Simulation summary

Within vdW-DF2, BST50 (BaSrTi₂O₆) in No. 225 is found to have a calculated direct band gap of 1.73 eV. In experiments on BaSrTi2O6 (alloy, Pm-3m), the smallest direct gap is 3.96 eV (film, optical transmittance). Ruddlesden-Popper BaLa₂Fe₂O₇ was studied in r2SCAN+U, where its calculated direct band gap equals 2.82 eV. tetraindium tritelluride (In₄Te₃) in No. 58 (geometry optimized at the r²SCAN+rVV10 level) was studied in G0W0@r2SCAN, where its calculated direct band gap equals 0.57 eV. Experiment gives In4Te3 (Pnnm) a band gap of 0.48 eV (In4Se3 type, orthorhombic, direct). Within r2SCAN+rVV10, La₂OBr₃ in No. 12 is found to have a calculated direct band gap of 1.22 eV. Ge₅OSe₄ in No. 62 was studied in r2SCAN+rVV10, where its calculated direct band gap equals 1.22 eV. Within HSE, Sr₂SbH in No. 129 is found to have a calculated direct band gap of 1.76 eV. Within HSE, LaAsP in P21/c is found to have a calculated direct band gap of 1.24 eV and a calculated energy gap including spin-orbit interaction of 0.31 eV. DyWO₄Br in No. 2 was studied in HSE (remark: 4f levels left out), where its calculated direct band gap equals 3.96 eV, its calculated energy gap including spin-orbit interaction equals 3.63 eV and its calculated direct band gap with SOC equals 3.88 eV. Within HSE, KNaAl₂Te₂S₂ in No. 2 is found to have a calculated direct band gap of 3.32 eV and a calculated energy gap including spin-orbit interaction of 3.15 eV. C₁₄H₁₁Cl₂NO in No. 9 was studied in r2SCAN+rVV10, where its calculated direct band gap equals 3.73 eV. K₃Sn₂Br₇ in No. 139 was studied in HSE, where its calculated direct band gap equals 1.24 eV, its calculated energy gap including spin-orbit interaction equals 1.02 eV and its calculated direct band gap with SOC equals 1.02 eV. Within HSE, Li2HfTiIr2Sn2 in P-4m2 is found to have a calculated direct band gap of 2.09 eV, a calculated energy gap including spin-orbit interaction of 1.73 eV and a calculated direct band gap with SOC of 2.04 eV.